Computed values

With r²SCAN+rVV10, we obtain for tetragonal LaBiOTe₂ in #129 an electron density-of-states effective mass of 1.2 m_e, a conduction-band effective DOS at 300 K of 3.3e+19 per cm³, an energy separation to the next conduction band of 0.00 eV, an effective hole mass of 1.0 m_e, a valence band DOS mass of 3.6 m_e and an effective density of states in the valence band at 300 K of 1.7e+20 per cm³. With DFT-r2SCAN, we obtain for La3Ni2In3 in C2/m a width of the hyperbolic frequency range of 0.00 eV and a mean imaginary part of the interband dielectric function from 800 to 2500 nm of 37. Calculations on monoclinic Ge₃MoTe₃O₂F₁₆ in #5 with r²SCAN+rVV10 yield a density of 4.62 g/cm3 and an E_coh of 4.10 eV per atom. With r²SCAN+rVV10, we obtain for the (010) surface of Cd3TeSe2 in Fdd2 (ending in Se over Cd2Te) a surface formation energy of 0.41 J/m^2. With DFT-r2SCAN, we obtain for amorphous Si57Sr24Al19 oxide (remark: a learned potential made the glass) a total dielectric constant (electronic + ionic) of 6.84. Calculations on Rh_Pd in PdCoO₂ delafossite (1 in 7) with DFT-r2SCAN yield a unit-cell edge length a of 2.820 Å, a lattice constant c of 17.75 Å, a ⟨d_NN⟩ (dopant site, 2-fold coordination) of 1.996 Å and a relative variation of the volume per atom of -0.422 %. With HSE06+D3, we obtain for cubic RbAu in #216 a computed VBM–CBM gap of 3.37 eV. With r²SCAN+rVV10, we obtain for amorphous As35Ge23Se42 (remark: a learned potential made the glass) a density of 4.43 g/cm3. With DFT-r2SCAN, we obtain for tetragonal ScHf₂AgN in #123 a Fermi-level DOS projected onto Sc 3d orbitals (per eV per Sc atom) of 0.47, a Fermi-level DOS projected onto Hf 5d orbitals (per eV per Hf atom) of 0.54, a Fermi-level DOS projected onto Ag 4d orbitals (per eV per Ag atom) of 0.11 and a Fermi-level DOS projected onto N 2p orbitals (per eV per N atom) of 0.037. With DFT-r2SCAN, we obtain for orthorhombic Nb₁₂InSb₃ in #47 a real permittivity ε′ at 633 nm of 2.6 and an Im(ε) at 633 nm of 27. Calculations on monoclinic Hf₂PtSe₃Te₃ in #8 (-3% uniaxial strain along [010]) with rVV10 yield a lowest zone-centre optic mode frequency (negative when imaginary) of 40.21 cm-1. Calculations on tetragonal Zr₂SnGeTe₂ in #115 with DFT-r2SCAN yield a G of 59.4 GPa, a modulus of elasticity in tension of 146 GPa, a Poisson's ratio of 0.23, a density of 7.52 g/cm3, a B of 90.7 GPa and a universal elastic anisotropy (A_U) of 0.24. Calculations on CsVO3 in Pbcm with MS2 yield a unit-cell edge length a of 5.500 Å, a b-axis lattice constant of 12.356 Å and a lattice constant c of 5.781 Å. In the lab, CsVO3 (Pbcm) shows a = 5.393, b = 12.249, c = 5.786 Å (diffraction, on the paper's own axes). Calculations on wurtzite ZnS in P63mc (-3% biaxial strain in the (11-20) plane) with DFT-PBEsol yield an average volume per atom of 18.6 Å³/atom. Experimentally, unstrained ZnS (P63mc) has a volume of 19.81 Å³/atom (diffraction). Calculations on the interface between crystalline W₃ZrN₄ and HfO₂, with 4.5 O/nm² at the interface with r²SCAN with HSE06 band edges (remark: a learned potential made the glass; doubtful) yield a p-type barrier height of 3.411 eV. Calculations on the tetragonal ZnIn₂SnP₄ (1 0 3) surface in #121 with DFT-r2SCAN yield a surface formation energy of 0.85 J/m^2. With DFT-HSE06, we obtain for Na4SnS4 in P-421c an optical dielectric constant of 3.74, a refr. index of 1.93, a double refraction of 0.028, a sub-bandgap reflectance of 0.101 and an electronic part of the polarisability (α_el) of 24.3 Å³ per formula unit. Calculations on orthorhombic Mg₁₄ZnCrO₁₆ in #47 with r²SCAN+U yield a bandgap pressure coefficient α_P of -6.3 meV/GPa, a computed slope of E_g versus the natural logarithm of volume of 1.05 eV, a logarithmic derivative of the magnetic moment with respect to volume of 0.05 and a B of 167 GPa. Calculations on NiAsO4 in I41md with TPSS yield a net magnetic moment μ of 0.17 Bohr magnetons per atom. With DFT-PBEsol, we obtain for WCr2PtN in P4/mmm a heat of formation of -0.35 eV per atom. Calculations on orthorhombic Yb₄Ni₂C₅ in #25 with DFT-r2SCAN yield a DOS at the Fermi level of 1.57 per eV per atom. Calculations on orthorhombic Sr₃Al₂Si₂ in #71 with DFT-r2SCAN yield a phonon energy at 50% accumulation of the 77 K electrical resistivity of 15 meV. Calculations on monoclinic B₆P₅As in #8 with mBJ yield a hole effective mass m_h* harmonically averaged over directions of 0.322 m_e. With DFT-r2SCAN, we obtain for Pt6InSb in P4/mmm a mean imaginary part of the interband dielectric function from 800 to 2500 nm of 24. With DFT-r2SCAN, we obtain for monoclinic LaPt₄CuGa₂ in #12 (-0.75% biaxial strain in the (001) plane) an average volume per atom of 17.3 Å³/atom. Calculations on orthorhombic In₃AlP₄ in #25 with PET-OMat-S (machine-learned potential) yield an average volume per atom of 24.9 Å³/atom. Calculations on cubic perovskite SrFeO3 in Pm-3m with DFT-r2SCAN yield a net magnetic moment μ of 0.78 Bohr magnetons per atom. In experiments on SrFeO3 (Pm-3m), the saturation moment per atom is 0.7 μB (in a saturating field, 4 K, pulsed-field magnetization along [111]). With DFT-HSE06, we obtain for orthorhombic CsCe₂S₆ in #38 a computed VBM–CBM gap of 0.70 eV. Calculations on cubic Nb₆Zn₆N in #227 with DFT-r2SCAN (remark: metallic, and in good metals electrons carry most of the heat) yield a B/G ratio of 1.58, a compressional wave velocity of 6.15 km/s, a transverse acoustic velocity of 3.60 km/s, a mean sound velocity v_m of 3.99 km/s, a Debye temperature θ_D of 487 K and a minimum phonon thermal conductivity of 1.2 W/(m·K). Calculations on Sc8GeP3Se4 in R-3m with DFT-r2SCAN yield a computed VBM–CBM gap of 0.00 eV. Calculations on monoclinic Fr₃Cu₂AgSb₂ in #12 with DD-r²SCANH yield a computed VBM–CBM gap of 2.12 eV. With DFT-r2SCAN, we obtain for rhombohedral Zr₂SnN in #166 a ħω_p of 5.54 eV, a v_F,rms of 6.84 ×10⁵ m/s, a product of electrical resistivity ρ and carrier mean free path λ of 11.7 ×10⁻¹⁶ Ω m², a minimum plasma frequency of 4.20 eV, a maximum Drude plasma frequency of 6.10 eV and an electrical resistivity times electron mean free path (ρ·λ) for transport along the best axis of 9.86 ×10⁻¹⁶ Ω m².